Simulation summary

DyFe2Al [No. 164] by r2SCAN+DMFT at 600 K with a fixed double counting → relative resistivity variation (assumed scattering rate 1/τ → 0.1/τ) 5 %, thermoelectric power factor S²σ of the paramagnetic phase at 600 K from DMFT 0.0 μW/(cm K²), κe(600 K) from paramagnetic DMFT 9.5 W/mK
R-3m Bi(0001) on P-3m1 SrMg2As2(0001), fit 2 by r2SCAN+rVV10 with HSE06 band edges (remark: this method failed a lab check: a barrier's change between two metals on one substrate) → ΦBn 1.20 eV, ΦBp 0.654 eV
Pd3Cu2Ag [No. 123] by r2SCAN → maximum phonon energy 30 meV
Rb2MgCdF6 [Fm-3m] by PBEsol → lowest optical-branch frequency at the BZ center (negative for an imaginary mode) 70.01 cm^-1, ε∞ (isotropic average) 2.348, direction-averaged n(0) 1.532, ne − no 0.000
SmFeGe2O7 [No. 14] by r2SCAN+U → B/G 2.43, longitudinal elastic wave velocity (vl) 6.23 km/s, S-wave velocity VS 3.21 km/s, average sound speed v_avg 3.60 km/s, T_Debye 463 K, glass limit of κ_lat 1.3 W/mK
CrWO4 [No. 65] by PBEsol+U → frequency of the most intense IR-active phonon 549 cm^-1, intensity of the strongest IR band 2330 km/mol, summed IR intensity ΣI_IR 7515 km/mol, ωLO,max 790 cm^-1
MnInAlSe4 [No. 82] by r2SCAN+rVV10 → avg. Bader charge (Mn) 1.13 e, avg. Bader charge (In) 1.15 e, avg. Bader charge (Al) 2.22 e, avg. Bader charge (Se) -1.12 e
K2Li2ThTe4 [No. 12] by r2SCAN+rVV10 → conduction-band effective mass along b 0.43 m_e, electron m* (∥ c) 0.49 m_e
La3Rh2IrSn3 [P-62m] by r2SCAN → mean Bader atomic volume of lanthanum 21.6 Å³, mean Bader atomic volume of rhodium 24.7 Å³, mean Bader atomic volume of iridium 24.4 Å³, mean Bader atomic volume of tin 23.1 Å³
NaBVO4 [I-4] by PBEsol+DMFT → max. long-lived d moment (PM state) 0.973 μB, largest equal-time local magnetic moment of any d shell 1.554 μB
CaMg2P2 [No. 164] by r2SCAN+U ΔSCF, scaled to measurement → estimated energy of the first Ce³⁺ 4f–5d absorption band 2.04 eV
R-3c LaAlO3(10-14) on R-3m RbLaO2(10-14), fit 2 by r2SCAN+rVV10 → W_sep 0.898 J/m², shortest interatomic distance across the interface 2.30 Å, interface dipole potential step ΔV 2.07 eV
Ti8GeSi7 [P-1], dilute As solute by r2SCAN (remark: it replaces Ge) → enthalpy of solution at saturation 0.66 eV, volume change -0.4 Å³ per solute atom
LaYRhGe [No. 38] by mBEEF → volume per atom 23.8 Å3/atom
Ag2CuPTe4 [No. 82] by HSEsol → formation energy per atom -0.05 eV/atom
K3SmSi2O7 [No. 193] by r2SCAN → me* (DOS) 0.58 m_e, effective DOS Nc (T = 300 K) 1.1e+19 cm⁻³, splitting between the lowest and second-lowest conduction bands 0.50 eV, hole effective mass mh* 2.4 m_e, hole density-of-states effective mass 2.7 m_e, valence band effective density of states Nv at room temperature 1.1e+20 cm⁻³
Rb3VO3Se [No. 11] by r2SCAN shifted to the HSE06 gap → RI (long-wavelength limit) 1.84, electronic dielectric constant 3.37, n at 589 nm 1.89, long-wavelength birefringence 0.089, Δn at 589 nm 0.132, Vd 19
amorphous indium-arsenic-tellurium (12 at.% In, 26 at.% As and 62 at.% Te) by r2SCAN+rVV10 (remark: a learned potential made the glass; this method failed its lab check; its conductivities tend to be low) → Allen–Feldman κ at 100 K 0.128 W/mK, Allen–Feldman κ at 150 K 0.132 W/mK, Allen–Feldman κ at 200 K 0.134 W/mK, Allen–Feldman κ at 250 K 0.135 W/mK, Allen–Feldman κ at 400 K 0.136 W/mK, Allen–Feldman κ at 500 K 0.136 W/mK
Ba8PtAgAu2 [No. 10] by r2SCAN → Ba 5p orbital occupancy per atom 6.0, centre of gravity of the occupied Ba 5p states with respect to the Fermi energy -14.59 eV, Pt 5d orbital occupancy per atom 9.5, centre of gravity of the occupied Pt 5d states with respect to the Fermi energy -3.08 eV, Ag 4d orbital occupancy per atom 9.9, centre of gravity of the occupied Ag 4d states with respect to the Fermi energy -5.23 eV
Li3Fe2(PO4)2F2 [P-1] by HSE06 → calculated smallest valence-to-conduction band separation at the same k-point 1.27 eV
Sr5Si6 [No. 65] by r2SCAN → reflectivity at 450 nm 38 %, reflectivity at 550 nm 31 %, reflectivity at 633 nm 28 %, reflectivity at 650 nm 28 %
Sr2MoO4 [No. 139], fixed Sr2VO4 cell by PBEsol → density of states N(E) averaged over approximately EF ± 0.2 eV 0.301 states/eV per atom
Ba16Mn8O25 [No. 3] by r2SCAN+U → formation energy per atom -2.59 eV/atom
Co2AlGe2 [P-3m1] by r2SCAN → density of states at the Fermi energy 0.34 per eV per atom
Ba2YAlSe5 [No. 2], self-trapped hole (STH) by r2SCAN+rVV10 → self-trapping energy 0.04 eV, energy level above the valence band maximum 0.55 eV, strain energy of the distorted lattice 0.51 eV
Sr2ZnReO6 [No. 87], T = 300 K by r2SCAN → median heat-carrier MFP 2.3 nm, median group velocity of heat-carrying phonons 2.4 km/s, median phonon lifetime (heat-carrying modes) 1.5 ps
Th2CuC2 [No. 139] by r2SCAN → volume-normalized absorption cross section of a small nanosphere in water (400–700 nm) 14 μm²/μm³, volume-normalized absorption cross section of a small nanosphere in water (700–1350 nm) 6.3 μm²/μm³
Sc2Au3Ag [P4mm] by r2SCAN → lowest optical-branch frequency at the BZ center (negative for an imaginary mode) 67.80 cm^-1
Li3Cu2Al5S10 [P21] by DD-RSH-CAM with spin-orbit coupling → calculated band gap 5.09 eV
CaNi2As2 [No. 129] by HSE06 → calculated band gap 0.00 eV [measured: CaNi2As2 (I4/mmm): band gap = 0 eV (a metal, no gap)]
Pt2SnBi2 [No. 11] by r2SCAN+rVV10 → spectral extent of optical hyperbolicity 0.00 eV, average interband ε₂ between 800 and 2500 nm 46
Sr2Pd12Cu5 [No. 166] by r2SCAN → real part ε1 of the complex permittivity for 633 nm light -3.7, imaginary part of the dielectric function at 633 nm 16